Computed values

| crystal | symmetry | case | expt. | functional | result |
|---|---|---|---|---|---|
| BaB₂ZrS₃O₃ | P1, #1 | - | - | DFT (LDA) | calculated minimum direct energy gap 2.322 eV |
| Ba4Li3AgAs4 | Imm2 | on the lattice of Ba4Li3AgP4 | - | DFT-PBEsol | calculated minimum direct energy gap 0.718 eV |
| C10H9BrClNO2 | P21 | at 8 GPa | - | r2SCANh | calculated minimum direct energy gap 4.471 eV |
| RbTlCuAuI₄ | C2, #5 | +1% uniaxial deformation along [100], cell otherwise fixed | - | HSE12s | calculated minimum direct energy gap 3.812 eV; energy relative to the unstrained structure 0.222 meV per atom; uniaxial stress (+ tensile, − compressive) 0.177 GPa |
| double perovskite Ba2MgWO6 | Fm-3m | - | - | DFT (r2SCAN) | calculated minimum direct energy gap 3.331 eV |
| SiSn | Pmna, #53 | (100) slab, 8.3 Å layer with hydrogen surface passivation | - | hybrid DFT (HSE06) | calculated minimum direct energy gap 1.308 eV |
| RbLiSe | P4/nmm, #129 | - | - | GW (G₀W₀@PBE) | calculated minimum direct energy gap 4.051 eV |
| wurtzite SiC | - | +1.6% strain applied along the [11̄00] axis | unstrained SiC (3C, F-43m): smallest direct gap = 6.0 eV (298 K) | hybrid DFT (HSE06) | calculated minimum direct energy gap 4.976 eV |
| Ba₂ScSbO₆ | Fm3̄m, #225 | - | band gap = 4.2 eV (powder, diffuse reflectance) | evGW@r2SCAN | calculated minimum direct energy gap 6.588 eV |
| Cs₂Ga₂As₂O | C2/m, #12 | [100], [010] shear strain component = +2.25% | - | DFT-PBEsol | calculated minimum direct energy gap 1.067 eV |
| Ga2AlNP2 | Imm2 | at 2 GPa | - | DFT-PBEsol | calculated minimum direct energy gap 0.387 eV |
| zircon-type BiVO₄ | - | +0.75% strain applied along the [001] axis | - | HSEsol | calculated minimum direct energy gap 3.791 eV |
| SrSn₂Te₃ | P3̄m1, #164 | - | - | DFT (LDA) | calculated minimum direct energy gap 0.522 eV |
| RbTlBa₂Br₆ | R3, #146 | same cell size and shape as KTlBa₂Br₆ | - | LAK | calculated minimum direct energy gap 4.620 eV |
| Li₄CuNCl₂ | Immm, #71 | (100) slab, 9.0 Å slab | - | HISS | calculated minimum direct energy gap 1.062 eV |
| Ba3GeO | Imma | - | Ba3GeO (Pnma): optical gap = 0.58 eV (at an unstated temperature, by diffuse reflectance, on a polycrystal) | hybrid DFT (HSE06) | calculated minimum direct energy gap 0.314 eV |
| Cs₃VO₄ | Imm2, #44 | same cell size and shape as Cs₃TaO₄ | - | DD-r2SCANH | calculated minimum direct energy gap 6.307 eV |
| MgHfO₃ | R32, #155 | - | - | hybrid DFT (HSE06) | calculated minimum direct energy gap 5.431 eV |
| skippenite (Bi2Se2Te) | R-3m | +4.5% biaxial strain in the (11-20) plane, other dimensions held | unstrained Bi2Se2Te (alloy, R-3m): band gap = 0.25 eV (ARPES at 10-80 K) | HSE06+D3 | calculated minimum direct energy gap 1.501 eV; harmonic average of the effective mass of holes over crystal directions 0.647 m_e; energy relative to the unstrained structure 20.46 meV per atom; mean in-plane stress (negative in compression) 1.983 GPa |
| Hf2Ag2ZnF14 | C2/m | at 2.5 GPa | - | hybrid DFT (HSE06) | calculated minimum direct energy gap 1.435 eV |
| NaSbSe₃ | C2/m, #12 | - | - | DFT-PBEsol | calculated minimum direct energy gap 0.410 eV |
| Rb2HfCl2I4 | C2/m | - | - | hybrid DFT (HSE06) | calculated minimum direct energy gap 3.425 eV; harmonic average of the effective mass of holes over crystal directions 1.337 m_e |
| HfSn3S3Se5 | P3m1 | +1.5% uniaxial strain along [11-20] | - | HSEsol | calculated minimum direct energy gap 1.483 eV |
| InAl₅P₂As₄ | P3m1, #156 | P = 0.5 GPa | - | DD-RSH-CAM | calculated minimum direct energy gap 1.959 eV |
| Sr₂AuAs | Fm3̄m, #225 | - | - | B1WC | calculated minimum direct energy gap 1.225 eV |
| CaTiP₂O₈ | C2/m, #12 | - | - | GLLB-SC | calculated minimum direct energy gap 4.556 eV |
| MgAg₂SiSe₄ | I4̄, #82 | same cell size and shape as MgAg₂SiS₄ | - | DD-RSH-CAM | calculated minimum direct energy gap 3.163 eV |
| Mg2Cd3S3Se2 | R3m | -1.5% biaxial strain in the (0001) plane | - | hybrid DFT (HSE06) | calculated minimum direct energy gap 1.858 eV; energy relative to the unstrained structure 3.533 meV per atom; mean in-plane stress (negative in compression) -1.480 GPa |
| Ga5Al3Te3Se5 | P3m1 | +1.2% shear strain between [11-20] and [1-100] | - | vdW-DF2 | calculated minimum direct energy gap 0.325 eV |
| scheelite-type BaMoO₄ | - | +0.8% strain applied along the [100] axis | BaMoO4 (I41/a): optical gap = 4.43 eV (at an unstated temperature, by optical absorption, on a single crystal) | SOGGA11 | calculated minimum direct energy gap 4.322 eV |
| CaO | P63/mmc | - | CaO (NaCl type, Fm-3m): smallest direct gap = 6.88 eV (single crystal, 2 K, direct gap at X point) | DFT (r2SCAN) | calculated minimum direct energy gap 3.570 eV |
| CdZn4Se2Te3 | R3m | - | - | r2SCAN+SOC | calculated minimum direct energy gap 0.414 eV |